DFT results

[rVV10] C4H6I2N2Zn (space group Cmcm, No. 63): volume per atom = 16.8 Å3/atom [experiment: volume 17.37 Å³/atom (220 K, diffraction)]
[r2SCAN+rVV10] C17H16N2S3 (space group P-1, No. 2): C 2p electron count per atom (filled states) = 2.8, occupied C 2p band center relative to the valence band maximum = -5.41 eV, H 1s electron count per atom (filled states) = 0.7, occupied H 1s band center relative to the valence band maximum = -6.18 eV, N 2p electron count per atom (filled states) = 3.0, occupied N 2p band center relative to the valence band maximum = -6.51 eV
[r2SCAN+SOC] Ir5RhSi4 (space group C2/m, No. 12), +2.4% isotropic strain within the (001) plane: D(E) averaged from about 0.2 eV below to about 0.2 eV above E_F = 0.221 states/eV per atom
[DFT-PBEsol] MgAg2GeSe4 (space group C2, No. 5): strong optical absorption onset E_onset at 10 μm⁻¹ = 1.512 eV, reflectivity R(λ = 589 nm) = 24.24 %, n at 589 nm = 2.482, k at 589 nm = 0.990, n at 193 nm = 1.881, k at 193 nm = 2.047
[r2SCAN+rVV10 and r2SCAN] CaSb2S4 (space group C2, No. 5): single-crystal elastic constant C46 = -0.6 GPa
[DFT-r2SCAN] Sc4Pt2AgGa (space group R-3m): electric field gradient V_zz at Ag = -1.04 ×10²¹ V/m², Ag quadrupolar asymmetry parameter η_Q = 0.00, electric field gradient V_zz at Ga = -0.31 ×10²¹ V/m², Ga quadrupolar asymmetry parameter η_Q = 0.00, magnitude of the Ga quadrupole coupling constant = 1.27 MHz, highest zero-field quadrupole resonance frequency of the Ga nuclei = 0.633 MHz
[r2SCAN+U] K2MnNb6Cl18 (space group R-3, No. 148): magnetization M = 0.19 μB/atom
[r2SCAN+rVV10] amorphous Si63La37 oxynitride with 30% N (remark: a learned potential made the glass; this method failed its lab check; its conductivities tend to be low): Allen–Feldman (AF) thermal conductivity at T = 300 K = 0.672 W/(m·K), thermal diffusivity a (T = 300 K) = 0.339 mm²/s
[r2SCAN with HSE06 band edges] ordered Mg0.25Zn0.75S (space group I-42m, No. 121), Li on the Mg site, growth conditions most conducive to defect formation: formation energy (E_F = E_g/2) = -0.12 eV
[EAM (force field)] ZrTaCoNi3 (space group Cm, No. 8), Cm ordering, 42% unlike pairs: B_0 = 162 GPa
[HISS] Sc2ZrGa2, film with its surfaces parallel to the (101) planes, ~12 Å thick, indexed on the ordered crystal's axes, outermost Ga replaced by In: E_vac − E_F = 3.55 eV
[DFT-r2SCAN] indium zinc sulfide (ZnIn2S4) (space group I-42m, No. 121): energy above the hull (EAH) = 11 meV/atom, cohesive energy per atom = 3.40 eV atom⁻¹, density = 4.13 g/cm^3 [experiment: ZnIn2S4 ((III)a layered polytype, R3m): density 4.38 g/cm³]